First-principles data

Cd6MnO8 (space group Fm-3m) | r²SCAN, harmonic | frequency of the lowest-lying optic mode at the Brillouin-zone centre (r²SCAN, imaginary taken as negative) 64 cm⁻¹ | highest optical phonon frequency at the Gamma point calculated with r2SCAN without LO/TO splitting 546 cm⁻¹ | softest cell-doubling zone-boundary phonon in r2SCAN (imaginary frequencies given as negative) 59 cm⁻¹ | r2SCAN most negative phonon frequency (0 if no imaginary modes) 0 cm⁻¹ | highest phonon frequency calculated with r2SCAN 557 cm⁻¹ | r²SCAN mean phonon frequency 274 cm⁻¹
Y3Se2S2 (space group C2/m) | r²SCAN, harmonic | frequency of the lowest-lying optic mode at the Brillouin-zone centre (r²SCAN, imaginary taken as negative) 89 cm⁻¹ | highest optical phonon frequency at the Gamma point calculated with r2SCAN without LO/TO splitting 295 cm⁻¹ | softest cell-doubling zone-boundary phonon in r2SCAN (imaginary frequencies given as negative) 41 cm⁻¹ | r2SCAN most negative phonon frequency (0 if no imaginary modes) 0 cm⁻¹ | highest phonon frequency calculated with r2SCAN 295 cm⁻¹ | r²SCAN mean phonon frequency 171 cm⁻¹
Sc3Ge4 (space group Cmcm) | r²SCAN, harmonic | frequency of the lowest-lying optic mode at the Brillouin-zone centre (r²SCAN, imaginary taken as negative) 65 cm⁻¹ | highest optical phonon frequency at the Gamma point calculated with r2SCAN without LO/TO splitting 276 cm⁻¹ | softest cell-doubling zone-boundary phonon in r2SCAN (imaginary frequencies given as negative) -30 cm⁻¹ | r2SCAN most negative phonon frequency (0 if no imaginary modes) -30 cm⁻¹ | highest phonon frequency calculated with r2SCAN 276 cm⁻¹
Ti2CN (space group R-3m) | r²SCAN, harmonic | frequency of the lowest-lying optic mode at the Brillouin-zone centre (r²SCAN, imaginary taken as negative) 222 cm⁻¹ | highest optical phonon frequency at the Gamma point calculated with r2SCAN without LO/TO splitting 715 cm⁻¹ | softest cell-doubling zone-boundary phonon in r2SCAN (imaginary frequencies given as negative) 156 cm⁻¹ | r2SCAN most negative phonon frequency (0 if no imaginary modes) 0 cm⁻¹ | highest phonon frequency calculated with r2SCAN 717 cm⁻¹ | r²SCAN mean phonon frequency 423 cm⁻¹
Ti9Ru15Ge8 (space group F-43m) | r²SCAN, harmonic | frequency of the lowest-lying optic mode at the Brillouin-zone centre (r²SCAN, imaginary taken as negative) 139 cm⁻¹ | highest optical phonon frequency at the Gamma point calculated with r2SCAN without LO/TO splitting 332 cm⁻¹ | softest cell-doubling zone-boundary phonon in r2SCAN (imaginary frequencies given as negative) 78 cm⁻¹ | r2SCAN most negative phonon frequency (0 if no imaginary modes) 0 cm⁻¹ | highest phonon frequency calculated with r2SCAN 343 cm⁻¹ | r²SCAN mean phonon frequency 206 cm⁻¹
ZrIr (space group Cmcm) | r²SCAN, harmonic | frequency of the lowest-lying optic mode at the Brillouin-zone centre (r²SCAN, imaginary taken as negative) 65 cm⁻¹ | highest optical phonon frequency at the Gamma point calculated with r2SCAN without LO/TO splitting 236 cm⁻¹ | softest cell-doubling zone-boundary phonon in r2SCAN (imaginary frequencies given as negative) 31 cm⁻¹ | r2SCAN most negative phonon frequency (0 if no imaginary modes) 0 cm⁻¹ | highest phonon frequency calculated with r2SCAN 270 cm⁻¹ | r²SCAN mean phonon frequency 140 cm⁻¹
Al5C3N (space group P63/mmc) | r²SCAN, harmonic | frequency of the lowest-lying optic mode at the Brillouin-zone centre (r²SCAN, imaginary taken as negative) 91 cm⁻¹ | highest optical phonon frequency at the Gamma point calculated with r2SCAN without LO/TO splitting 860 cm⁻¹ | softest cell-doubling zone-boundary phonon in r2SCAN (imaginary frequencies given as negative) 52 cm⁻¹ | r2SCAN most negative phonon frequency (0 if no imaginary modes) 0 cm⁻¹ | highest phonon frequency calculated with r2SCAN 893 cm⁻¹ | r²SCAN mean phonon frequency 481 cm⁻¹ [experiment: Al5C3N (P63mc): highest zone-centre phonon 855 cm⁻¹ (powder, Raman backscattering)]
Ti4SiN3 (space group P63/mmc), element: Si | r²SCAN, harmonic | frequency of the lowest-lying optic mode at the Brillouin-zone centre (r²SCAN, imaginary taken as negative) 75 cm⁻¹ | highest optical phonon frequency at the Gamma point calculated with r2SCAN without LO/TO splitting 580 cm⁻¹ | softest cell-doubling zone-boundary phonon in r2SCAN (imaginary frequencies given as negative) 43 cm⁻¹ | r2SCAN most negative phonon frequency (0 if no imaginary modes) 0 cm⁻¹ | highest phonon frequency calculated with r2SCAN 599 cm⁻¹ | r²SCAN mean phonon frequency 367 cm⁻¹